| Crystal | Symmetry | System | measured | Theory | Cell volume per atom [Å³/atom] |
|---|---|---|---|---|---|
| YCo2SiAs | I4mm | - | - | DFT-PBEsol | 14.6 |
| Sr2Cu4As3P | P-4m2, tetragonal | - | - | DFT-r2SCAN | 18.2 |
| Sc2Zn16Sn | R3m | - | - | DFT-r2SCAN | 15.5 |
| CsCo2PuCl8 | R32, rhombohedral | - | - | r2SCAN+U+rVV10 | 28.1 |
| C9H5N | P-1, triclinic | P = 1 GPa | C9H5N (P-1) at ambient pressure: volume 11.28 Å³/atom (120 K, diffraction) | HSE06+D3(BJ) | 10.2 |
| Y11Ir5O28 | P1 | - | - | DFT-r2SCAN | 12.7 |
| RbLiZnO2 | P3m1 | - | - | DFT-PBEsol | 13.4 |
| Fe5NiAl6 | Cmmm | - | - | DFT-r2SCAN | 12.6 |
| Ba3HfZr2O9 | P-3m1, trigonal | - | - | r2SCAN+D3(BJ)-ATM | 14.7 |
| CrAu2Pd | P4/mmm, tetragonal | - | - | DFT-HSE06 | 16.4 |
| Sr3Ca3Ga4 | Amm2, orthorhombic | - | - | DFT-r2SCAN | 31.7 |
| Na2CuSbS4 | Amm2, orthorhombic | biaxial ε_∥ = +3%, (001) plane | - | DFT-PBEsol | 25.1 |
| GdAu | Cmcm, orthorhombic | - | GdAu (Pm-3m): volume 23.19 Å³/atom (diffraction) | DFT-r2SCAN | 24.5 |
| Au2Si3Bi | Cmcm, orthorhombic | without spin polarization | - | DFT-r2SCAN | 22.3 |
| Ni2PdS4 | Imma, orthorhombic | - | - | r2SCAN+rVV10 | 15.8 |
| Y2Rh3Si5 | C2/c | - | - | DFT-r2SCAN | 16.3 |